DFT results

1. ordered Rb$_{0.25}$K$_{0.5}$Na$_{0.25}$Cl (Cmcm, #63): HSE06 theoretical electronic band gap 6.10 eV
2. LaRhGa$_6$ (P4/mmm, #123): r2SCAN theoretical electronic band gap 0.00 eV
3. Sc$_3$IrRh$_2$Sn$_3$(10$\bar{1}$0) surface (P$\bar{6}$2m, #189), 12.8 Å thick layer: LDA theoretical electronic band gap 0.00 eV
4. BaMg$_2$N$_2$ (P$\bar{3}$m1, #164): DD-RSH-CAM theoretical electronic band gap 2.12 eV
5. Er$_2$(SO$_4$)$_3$ (Pbcn, #60): HSE06 (remark: 4f levels left out) theoretical electronic band gap 7.82 eV
6. 1T-ZrSe$_2$: GW (G₀W₀@r2SCAN) theoretical electronic band gap 1.21 eV [lab value: band gap 1.2 eV (1T)]
7. ScCo$_2$Ga (Cmcm, #63), fixed ScPt$_2$Ga cell: HSE06 theoretical electronic band gap 0.00 eV
8. BeCdHgTe3 (Cm), (010) surface, 4.3 Å film: HSE06 theoretical electronic band gap 2.64 eV
9. CdI2-type HfS$_2$: LDA theoretical electronic band gap 0.88 eV [lab value: band gap 1.96 eV (n-type)]
10. NaMgH3 (Pnma): DD-RSH-CAM theoretical electronic band gap 6.00 eV
11. NiAg$_2$Zn$_5$(100) surface (I4/mmm, #139), 8.0 Å thick layer: HSE06 theoretical electronic band gap 0.00 eV
12. AgCu$_2$SnSe$_4$ (I$\bar{4}$2m, #121): r2SCAN theoretical electronic band gap 0.00 eV